Calculated properties

## CsPaGeO5 (C2/c)
r²SCAN results
first-neighbor distance r(Ge–O): 1.77 Å
first-neighbor distance r(Pa–O): 2.11 Å
first-neighbor distance r(Cs–O): 2.86 Å

## Co4Zn2GaGe (No. 166)
r²SCAN results
shear modulus μ: 92 GPa
Young's modulus of elasticity: 232 GPa

## LiBa2B5O10 (P21/m)
r²SCAN results
second-order elastic constant C46: -0.5 GPa

## NpTaO4 (No. 13)
r²SCAN results
valence-band separation E_v1 − E_v2 within the VBM spin channel: 0.00 eV

## Ba3PbUS6 (No. 167)
r2SCAN+rVV10 results
highest spin moment in any atom-centred sphere: 1.89 Bohr magnetons
energy of the lowest competing magnetic order relative to the lowest altermagnetic order: -17 meV per magnetic atom

## SrY4Zn5 (P4/mmm)
r²SCAN results
CIELAB lightness L*: 76
CIE a*: 0.00
CIELAB b* (+ yellow, − blue): 2
colour coordinate C* (CIELAB): 2

## NaSr2YF8 (No. 119)
r²SCAN results
CBM effective mass: 0.56 m_0

## Na2CuMgF6 (No. 14)
r²SCAN results
first-neighbor distance r(Cu–F): 1.89 Å
first-neighbor distance r(Mg–F): 1.96 Å
first-neighbor distance r(Na–F): 2.27 Å

## Pd9CuBi2 (No. 123)
r²SCAN results
average Bader volume of Pd: 16.2 Å3
average Bader volume of Cu: 11.8 Å3
average Bader volume of Bi: 18.3 Å3

## LaBiO3 (No. 161), at 300 K
r²SCAN results
lattice thermal conductivity κ_L: 2.6 W/m·K
lattice thermal conductivity κ_pure of isotopically pure material: 2.6 W/m·K
phonon thermal conductivity κ_ph in grains of size 100 nm: 2.1 W/m·K
lattice thermal diffusivity α_L: 1.2 mm²/s
constant-volume heat capacity: 2.10 MJ/(m³ K)
specific-heat-weighted anharmonic phonon linewidth in percent of frequency: 4.3

## Na3SbSe3 (No. 198), pair of Na_Sb and Sb_Na antisite defects, charge: 0
r2SCAN+rVV10 results
total energy change on exchanging the positions of two nearby atoms: 0.42 eV

## ZnScTe (No. 166)
r2SCAN+rVV10 results
calculated band gap: 0.00 eV

## Cu6AuSi (No. 38)
r²SCAN results
DOS at E_F with SOC: 0.27 per eV per atom

## GeSbTe3 (No. 148)
r2SCAN+rVV10 results
bulk modulus K: 25 GPa

## YIrP (No. 187)
vdW-DF2 results
V/N: 20.4 Å3/atom

## Sc2Au2CuZnAl2 (No. 115)
PET-MAD-S 1.6 (machine-learned potential) results
min. optical phonon freq. at Γ (imag. as negative): 16.47 cm⁻¹

## Tl2PbI2Br2 (No. 139)
r2SCAN+rVV10 results
formation energy: -0.77 eV per atom

## Tl3CeY2S6 (No. 12)
r2SCAN+rVV10 shifted to the HSE06 gap results
long-wavelength refractive index: 2.36
electronic dielectric constant: 5.58
n(589 nm): 2.46
optical anisotropy Δn in the long-wavelength limit: 0.046
birefringence Δn at 589 nm: 0.052
photon energy hν at the 1 per micron onset of direct absorption: 2.79 eV

## spinel cadmium ferrite, at 600 K
r2SCAN+U results
lattice thermal conductivity κ_L: 4.9 W/m·K
lattice thermal conductivity κ_pure of isotopically pure material: 4.9 W/m·K
phonon thermal conductivity κ_ph in grains of size 100 nm: 3.5 W/m·K
lattice thermal diffusivity α_L: 1.5 mm²/s
constant-volume heat capacity: 3.27 MJ/(m³ K)
specific-heat-weighted anharmonic phonon linewidth in percent of frequency: 5.8

## MoSi2(001) deposited on LaPb3(100)
r2SCAN+rVV10 results
work of separation W_sep: 2.26 J m⁻²
shortest distance across the interface: 2.80 Å
work function difference (MoSi2 minus LaPb3): 1.35 eV

## niobium diantimonide (No. 12), n-type conduction
r2SCAN with spin–orbit coupling results
remark: The undoped crystal's own electrons and holes change the coefficient by 10 μV/K or more up to 10²⁰ per cm³ at 300 K, up to 10²⁰ at 600 K and up to 10²¹ at 900 K, and the second set's often at heavier doping and lower temperature too. Those values hang on the overlap, and on giving electrons and holes the same relaxation time. HSE06 gives these bands no gap
largest ratio of power factor to scattering time at room temperature: 7.5 ×10¹⁰ W/(m K² s)
largest ratio of power factor to scattering time at 600 K: 17 ×10¹⁰ W/(m K² s)
largest ratio of power factor to scattering time at 900 K: 19 ×10¹⁰ W/(m K² s)

## bromosilane (No. 31)
rVV10 results
remark: without LO-TO splitting
top zone-centre optical mode: 2208 cm⁻¹

## YSnF7 (100) surface (No. 14), outermost layer F, subsurface F
r²SCAN results
out-of-plane displacement of outer fluorine atoms (positive away from the slab centre): 0.11 Å

## SrCdO2 (No. 227), carriers: electrons, per-atom: 0.1
PBEsol results
critical temperature for superconductivity at an electron doping concentration of 0.1 per atom: 24.7 K
superconducting critical temperature T_c at an electron doping of 0.1 per atom (anisotropic theory): 26.2 K
EPC constant λ for n-type doping of 0.1 electrons/atom: 2.04
Allen-Dynes logarithmic average frequency ω_ln for n-type doping of 0.1 carriers per atom: 12.0 meV

## ZrNi4Sn (No. 216)
r2SCAN with spin–orbit coupling results
orbital magnetic moment of nickel with spins along the a axis: 0.010 Bohr magnetons

## delafossite LaCuO2 (R-3m)
r²SCAN results
V/N: 18.1 Å3/atom
experiment: volume = 18.10 Å³/atom (diffraction)

## strontium metasilicate (No. 33)
r²SCAN results
CBM effective mass: 0.52 m_0

## Ge48Se38Te14 glass
r2SCAN+rVV10 results
remark: a learned potential made the glass
harmonic phonon specific heat at 500 K: 0.297 kJ/(kg K)
harmonic phonon specific heat at 600 K: 0.298 kJ/(kg K)

## silicon oxide phosphate (No. 148)
r²SCAN results
bulk modulus K: 88 GPa

## MnAuF6 (No. 15)
r2SCAN+U results
shear modulus μ: 13.4 GPa
Young's modulus of elasticity: 35.9 GPa
negative ratio of transverse to axial strain: 0.34
theoretical density: 5.63 g/cm3
bulk modulus of elasticity: 29.5 GPa
universal anisotropy index A^U: 6.3

## Zr2Ni2Cu2GaAl (P-4m2)
r²SCAN results
4d orbital population per Zr atom (occupied states): 3.3
band center ε_4d − E_F of occupied Zr states: -2.61 eV
3d orbital population per Ni atom (occupied states): 8.8
band center ε_3d − E_F of occupied Ni states: -1.92 eV
3d orbital population per Cu atom (occupied states): 9.7
band center ε_3d − E_F of occupied Cu states: -3.53 eV

## Mg2HgS3 (No. 43), Li(Hg)
r2SCAN with HSE06 band edges results
number of unpaired spins in charge state +1: 0.00
number of unpaired spins in charge state 0: 1
number of unpaired spins in charge state -1: 0.00